## ScAl3N4 (P3m1), -0.5% biaxial strain in the (0001) plane
r²SCAN+rVV10 results
mean atomic volume: 11 Å3/atom

## La6RuIn2 (P-62m)
DFT-r2SCAN results
mean atomic volume: 32 Å3/atom

## YIn (Cmcm)
PET-OMat-S (machine-learned potential) results
mean atomic volume: 28 Å3/atom
measured: YIn (Pm-3m): volume 27.65 Å³/atom (diffraction)

## tolbachite (CuCl2) (C2/m)
DFT-PBEsol results
mean atomic volume: 22 Å3/atom
measured: volume 21.92 Å³/atom (diffraction)

## LiO8 (C2)
DFT-r2SCAN results
mean atomic volume: 10 Å3/atom

## ordered Mg0.5Zn0.5S (Pnma)
r²SCAN+D3(BJ) results
mean atomic volume: 20 Å3/atom

## Ta3NbSn (C2/c)
DFT-r2SCAN results
mean atomic volume: 19 Å3/atom

## Tl2Te3 (Cc)
HSEsol results
mean atomic volume: 34 Å3/atom
measured: volume 32.91 Å³/atom (diffraction)

## ordered Na0.5Li0.5InO2 (I-4)
DFT-PBEsol results
mean atomic volume: 14 Å3/atom

## MgZnNiTi3O9 (P3)
r²SCAN+U results
mean atomic volume: 10 Å3/atom

## β-O
PBEsol+D3 results
mean atomic volume: 20 Å3/atom

## Zn3Ta2O8 (C2/c)
DFT-r2SCAN results
mean atomic volume: 12 Å3/atom
measured: volume 12.26 Å³/atom (diffraction)

## BiPaSi2O8 (I-4m2)
DFT-r2SCAN results
mean atomic volume: 13 Å3/atom

## CaGe3 (I4/mmm)
DFT-r2SCAN results
mean atomic volume: 21 Å3/atom

## Ca2MgO3 (Cmcm), without spin polarization
DFT-r2SCAN results
mean atomic volume: 12 Å3/atom

## Ba3Dy2Ag2O5Te2 (I4/mmm)
r²SCAN+rVV10 results
mean atomic volume: 21 Å3/atom